When La2Ru2SnSi in P4mm, no. 99 is calculated with PBEsol+DMFT, the Sommerfeld coefficient γ is 10.704 mJ/(mol K²).

When ZrCoIn5 in P4/mmm, no. 123 is calculated with DFT (r2SCAN), the hull distance is 42 meV per atom, the atomization energy per atom is 3.37 eV atom⁻¹, the DOS(EF) is 0.40 per eV per atom, the unenhanced Sommerfeld coefficient γ is 6.51 mJ/(mol K²) and the theoretical density is 8.26 g/cc.

When NbAs2 in C2/m is calculated with DFT (r2SCAN), the hull distance is 0.0 meV per atom, the atomization energy per atom is 4.67 eV atom⁻¹, the DOS(EF) is 0.07 per eV per atom, the unenhanced Sommerfeld coefficient γ is 0.48 mJ/(mol K²) and the theoretical density is 7.38 g/cc. Experiment gives it a Sommerfeld coefficient of 0.45 mJ/(mol K²) (from the specific heat, on a single crystal) and a density of 7.41 g/cm³ (monoclinic).

When GdYb2VO6 in C2/m, no. 12 is calculated with r2SCAN+U, the hull distance is 158 meV per atom, the DOS(EF) is 1.05 per eV per atom, the unenhanced Sommerfeld coefficient γ is 24.7 mJ/(mol K²), the theoretical density is 8.45 g/cc and the heat of formation with spin-orbit effects included is -3.252 eV atom⁻¹.

We ran DFT (r2SCAN) on Sc6SeO12 in R-3, no. 148 and found that its CV,m at 50 K is 25 J/(mol K), its CV,m at 100 K is 108 J/(mol K), its CV,m at 200 K is 262 J/(mol K), its CV,m at 298 K is 348 J/(mol K), its CV,m at 600 K is 435 J/(mol K) and its CV,m at 1000 K is 460 J/(mol K).

We ran PBEsol+DMFT on CoPt2 in I4/mmm, no. 139 and found that its Sommerfeld coefficient γ is 51.42 mJ/(mol K²).

When V3O7 in I4/mmm is calculated with r2SCAN+U, the hull distance is 9 meV per atom, the DOS(EF) is 0.07 per eV per atom, the unenhanced Sommerfeld coefficient γ is 1.6 mJ/(mol K²) and the theoretical density is 3.78 g/cc. When V3O7 (C2/c) is measured, the density is 3.58 g/cm³.

When Ba2SrSeO6 in Fm-3m, no. 225 is calculated with DFT (r2SCAN), the CV,m at 50 K is 51 J/(mol K), the CV,m at 100 K is 103 J/(mol K), the CV,m at 200 K is 165 J/(mol K), the CV,m at 298 K is 199 J/(mol K), the CV,m at 600 K is 234 J/(mol K) and the CV,m at 1000 K is 244 J/(mol K).

When CaSc2Ru in P4/mmm, no. 123 is calculated with DFT (r2SCAN), the hull distance is 84 meV per atom, the atomization energy per atom is 4.40 eV atom⁻¹, the DOS(EF) is 0.54 per eV per atom, the unenhanced Sommerfeld coefficient γ is 5.08 mJ/(mol K²) and the theoretical density is 3.98 g/cc.

We ran r2SCAN+rVV10 on Ti5S8 in Pm, no. 6 and found that its hull distance is 41 meV per atom, its atomization energy per atom is 5.38 eV atom⁻¹, its DOS(EF) is 0.46 per eV per atom, its unenhanced Sommerfeld coefficient γ is 14.3 mJ/(mol K²) and its theoretical density is 3.51 g/cc.

When YSc4GaN6 in P-3m1, no. 164 is calculated with DFT (PBEsol), the min. optical phonon freq. at Γ (imag. as negative) is 84.17 cm⁻¹, the αV/3 (300 K) is 9.435 ppm/°C, the Gruneisen gamma at 300 K is 2.020, the CP(T = 300 K) is 239.2 J/(mol K) and the standard entropy at 298.15 K is 222.0 J/(mol K).

When YSc2MgGa4 in R-3m is calculated with DFT (r2SCAN), the hull distance is 138 meV per atom, the atomization energy per atom is 3.66 eV atom⁻¹, the DOS(EF) is 0.50 per eV per atom, the unenhanced Sommerfeld coefficient γ is 9.44 mJ/(mol K²) and the theoretical density is 5.07 g/cc.

We ran DFT (r2SCAN) on Ti2Pd3Zn in P4mm, no. 99 and found that its hull distance is 0.0 meV per atom, its atomization energy per atom is 4.47 eV atom⁻¹, its DOS(EF) is 0.56 per eV per atom, its unenhanced Sommerfeld coefficient γ is 7.86 mJ/(mol K²) and its theoretical density is 8.82 g/cc.

We ran r2SCAN+rVV10 on K2TlCuCl6 in I4/m, no. 87 and found that its hull distance is 34 meV per atom, its atomization energy per atom is 3.09 eV atom⁻¹, its DOS(EF) is 0.12 per eV per atom, its unenhanced Sommerfeld coefficient γ is 2.8 mJ/(mol K²), its theoretical density is 3.67 g/cc and its heat of formation with spin-orbit effects included is -1.461 eV atom⁻¹.

We ran PET-OMat, harmonic, on a structure that the potential relaxed and DFT didn't on TiCu3Au2 in I4/mmm, no. 139 and found that its upper-to-lower edge frequency ratio of the lowest phonon band gap (machine-learning potential, 1 if no gap) is 1, its ZPE (MLIP) is 26.2 meV per atom and its MLIP vibrational entropy S_vib at 298 K is 230.4 J/(mol K).

We ran DFT (r2SCAN) on Hf3Ag2 in I4/mmm, no. 139 and found that its hull distance is 74 meV per atom, its atomization energy per atom is 5.00 eV atom⁻¹, its DOS(EF) is 0.90 per eV per atom, its unenhanced Sommerfeld coefficient γ is 10.60 mJ/(mol K²), its theoretical density is 12.53 g/cc and its heat of formation with spin-orbit effects included is -0.034 eV atom⁻¹.

When hexagonal Gd2O3 in P-3m1 is calculated with a learned potential, harmonic, at constant volume, on a structure that the potential relaxed and DFT didn't, the harmonic heat capacity at 298 K by a learned potential is 103.5 J/(mol K). Experiment gives Gd2O3 (Ia-3) a heat capacity of 106.7 J/(mol K) (298.15 K, evaluated compilation).

When CaAuP in P63/mmc, no. 194 is calculated with DFT (PBEsol), the min. optical phonon freq. at Γ (imag. as negative) is 58.73 cm⁻¹, the αV/3 (300 K) is 14.11 ppm/°C, the linear thermal expansion coefficient perpendicular to the c axis at 300 K is 10.62 ppm/°C, the linear thermal expansion coefficient parallel to the c axis at 300 K is 21.09 ppm/°C, the Gruneisen gamma at 300 K is 1.567 and the CP(T = 300 K) is 71.73 J/(mol K).

When Ca3CdZnAs2S2 in R3m is calculated with r2SCAN+rVV10, harmonic, at constant volume, the Cv (r2SCAN, harmonic, T = 298 K) is 211.5 J/(mol K).

When TiZnIr2 in P4/mmm, no. 123 is calculated with PET-OMAD-S (machine-learned potential), the αV/3 (300 K) is 9.585 ppm/°C, the Gruneisen gamma at 300 K is 2.347, the CP(T = 300 K) is 95.88 J/(mol K) and the standard entropy at 298.15 K is 132.40 J/(mol K).

When Pt2Ni5 in I4/mmm, no. 139 is calculated with PBEsol+DMFT, the Sommerfeld coefficient γ is 88.13 mJ/(mol K²).

We ran PBEsol+DMFT on FeCoZnSi in Pmma, no. 51 (superlattice, 2/2 stacking) and found that its Sommerfeld coefficient γ is 14.856 mJ/(mol K²).

When TaNb2Rh3 in P4/mmm, no. 123 is calculated with PBEsol+DMFT, the Sommerfeld coefficient γ is 12.138 mJ/(mol K²).

We ran DFT (r2SCAN) on Cu4Zn2Ge in Cmmm and found that its hull distance is 132 meV per atom, its atomization energy per atom is 3.14 eV atom⁻¹, its DOS(EF) is 0.29 per eV per atom, its unenhanced Sommerfeld coefficient γ is 4.83 mJ/(mol K²) and its theoretical density is 8.11 g/cc.